First-principles data

Cd5Se3Te2 (R3m) by MACE-MPA-0 (machine-learned potential) -> volume 32.8 Å³/atom
Cm$_2$AsS (R-3m) by r2SCAN -> volume 24.3 Å³/atom
carbon diselenide (R-3c), under 1 GPa pressure by rVV10 -> volume 26.0 Å³/atom
Ca4RhZn (C2/c) by r2SCAN -> volume 29.2 Å³/atom
CeCoSb$_2$ (P4/nmm), all spins aligned parallel by PBEsol -> volume 21.8 Å³/atom
Si$_2$C$_3$ (Imm2), under 1 GPa pressure by r2SCAN+rVV10 -> volume 10.2 Å³/atom
2H-germanium, +2% uniaxial strain parallel to [1-100] by Tersoff (force field) -> volume 22.9 Å³/atom; vs measured: unstrained Ge (Fd-3m): volume = 22.64 Å³/atom (298 K, diffraction)
Nb$_4$Mn (I4/m), +1% isotropic strain within the (001) plane by PBEsol -> volume 16.3 Å³/atom
ordered Cs$_{0.5}$Li$_{1.5}$S (P-4m2) by SevenNet-0 (machine-learned potential) -> volume 24.3 Å³/atom
Tm$_5$Co$_4$Si$_{14}$ (P2$_1$/c) by r2SCAN -> volume 15.7 Å³/atom; vs measured: volume = 15.85 Å³/atom (293 K, diffraction)
PtAg$_3$ (Pm-3m), -1% uniaxial strain parallel to [001] by r2SCAN -> volume 16.6 Å³/atom
BaCoTeO6 (P312) by r2SCAN+U -> volume 14.4 Å³/atom
Sn$_3$Si$_3$C$_4$Ge$_2$ (P3m1), under 3 GPa pressure by rVV10 -> volume 16.9 Å³/atom
Cs2RbCu2F7 (I4/mmm) by r2SCAN+U -> volume 16.7 Å³/atom
Zr$_2$SiGeO$_8$ (I-4m2) by SevenNet-l3i5+D3(BJ) (machine-learned potential) -> volume 11.6 Å³/atom
beryllium aluminum oxide (Pnma) by r2SCAN -> volume 8.1 Å³/atom; vs measured: volume = 8.14 Å³/atom (diffraction)